TiRb$_2$Br$_6$ (Fm$\bar{3}$m)
functional: r²SCAN+rVV10
volume: 31.2 Å³/atom

cubic BaCl$_2$
functional: rSCAN
Poisson's ratio (Hill average): 0.324
longitudinal speed of sound in a polycrystal: 3.782 km/s
transverse speed of sound in a polycrystal: 1.928 km/s
elastic Debye temperature: 200.4 K

Al$_2$GaBAs$_4$ (Pm)
functional: PBE
mean distance from the As site to its first shell of neighbours: 2.358 Å

zinc-blende CdTe
functional: MACE-MPA-0 (machine-learned potential)
volume: 36.8 Å³/atom
experiment: volume 34.01 Å³/atom (diffraction)

GaAs with 40% GaP, doped with 10^18.7 cm⁻³ Be and 10^18 cm⁻³ N, grown at 850 °C with anion share 0.7
functional: VASP (PBEsol)
remark: in holes, at the solubility limit
log10 of the doping limit per cm³: 12.83

LiGe (P2/m)
functional: r²SCAN
formation energy: -0.25 eV/atom

ordered Sn$_{0.5}$Si$_{0.5}$O$_2$ (Pmn2$_1$), ε$_{biax}$ = +1% in the (001) plane, all other strains zero
functional: PBE
calculated band gap: 1.53 eV

PbCaRu2O6 (I-42m), -3% uniaxial strain along [100], other dimensions held
functional: PBE
net magnetic moment: 0.33 μB/atom

GaAl2As3 (I-4m2)
functional: PBEsol
mean electron effective mass: 0.09 m_e

TlVO3 (Pnma)
functional: r²SCAN
volume: 18.4 Å³/atom

Tl$_4$OCNCl$_3$ (P4mm)
functional: HSE06
calculated band gap: 3.02 eV

SnS with Na impurities at 10^20 cm⁻³, grown at 700 °C under conditions corresponding to 1 on a scale from anion-poor (0) to anion-rich (1)
functional: HSE (33% exact exchange) defect energies in mass action
log10 of the holes per cm³: 20.05
log10 of the compensating charge per cm³: 16.74
supersaturation: -0.0932 eV